Calculated properties

ZrScLu₂P₄ (space group #10) | PET-OMAD-S (machine-learned potential) | atomic volume 19.0 Å³/atom
PdSnTeSe3 (space group P21), +1% uniaxial strain along [010] | r²SCAN | atomic volume 26.8 Å³/atom
GaCuRhTa (space group #216) | r²SCAN | atomic volume 14.3 Å³/atom
VAmS₃ (space group #62) | r²SCAN | atomic volume 19.0 Å³/atom
RhCo₂S₄ (space group #12) | r²SCAN | atomic volume 14.7 Å³/atom
Ti₃ZrBi₂Na₂O₁₂ (space group #75) | r²SCAN | atomic volume 11.9 Å³/atom
Al₄AuPdY₂ (space group #38) | PBEsol | atomic volume 18.7 Å³/atom
RuScCa₂O₆ (space group #14) | r²SCAN | atomic volume 11.8 Å³/atom
In₂Ba₃O₆ (space group #139), +2% uniaxial strain along [110] | PBEsol | atomic volume 17.2 Å³/atom [experimental value: unstrained In2Ba3O6 (I4/mmm): volume = 17.33 Å³/atom (diffraction)]
fcc Pt, -1.2% uniaxial strain along [001] | GFN1-xTB (tight binding) | atomic volume 17.3 Å³/atom [experimental value: unstrained Pt (Fm-3m): volume = 15.09 Å³/atom (diffraction)]
Al₃MgCu₂PS₅ (space group #160) | r²SCAN | atomic volume 18.7 Å³/atom
GaW₂C (space group #160) | r²SCAN | atomic volume 13.1 Å³/atom
Cu₂Pt₅Ta (space group #139) | r²SCAN | atomic volume 14.5 Å³/atom
ZrNp₃Rb₂O₁₂ (space group #166) | r2SCAN+U | atomic volume 18.1 Å³/atom
L12 Pt₃Sc (space group #221) | PET-MAD (a learned potential that was trained on r2SCAN), at its own relaxed structure and not DFT's | atomic volume 15.8 Å³/atom [experimental value: volume = 15.50 Å³/atom (diffraction)]
MoLu₂O₆ (space group #121) | PET-OMat-S (machine-learned potential) | atomic volume 13.5 Å³/atom
CsGdO2 (space group P63/mmc) | r²SCAN | atomic volume 19.1 Å³/atom
LaCuSnSe3 (space group P21/m) | r2SCAN+rVV10 | atomic volume 25.9 Å³/atom
Pt₂SnSe₆ (space group #164), +1% biaxial strain in the (0001) plane | r2SCAN+D3(BJ) | atomic volume 22.8 Å³/atom
HgLaSi (space group #109) | rMS-RPBEl | atomic volume 24.8 Å³/atom
MnFe₃Si₄ (space group #146) | PET-OMat-S (machine-learned potential) | atomic volume 11.1 Å³/atom
InAlLa₂Se₄ (space group #6) | HSE06 | atomic volume 25.6 Å³/atom
Mn₅WTa₄ (space group #123) | r²SCAN | atomic volume 13.9 Å³/atom
CsCdBiBr6 (space group P312) | PET-OMAD-S (machine-learned potential) | atomic volume 40.5 Å³/atom
C₁₈H₁₀F₆ (space group #2), at 6 GPa | HSE06+D3 | atomic volume 8.2 Å³/atom [experimental value: C18H10F6 (P-1) at ambient pressure: volume = 10.45 Å³/atom (183 K, diffraction)]
InSc₃Se₆ (space group #146) | r²SCAN | atomic volume 24.7 Å³/atom
rhombohedral FeBiO₃, -1% uniaxial strain along [0001] | HSE06 | atomic volume 12.5 Å³/atom [experimental value: unstrained FeBiO3 (R3c): volume = 12.48 Å³/atom (diffraction)]
GaNi₂La₂ (space group #127) | r²SCAN | atomic volume 21.1 Å³/atom
Hg₅Tl₂Te₈ (space group #119) | r2SCAN+rVV10 | atomic volume 35.2 Å³/atom
Ga₅Y₃O₁₂ (space group #230) | r²SCAN | atomic volume 11.6 Å³/atom [experimental value: volume = 11.55 Å³/atom (diffraction)]
Sn₃TiO₅ (space group #2) | r2SCAN+rVV10 | atomic volume 16.4 Å³/atom
Ag2CdGeTe4 (space group I-42m) | PBE0 | atomic volume 32.3 Å³/atom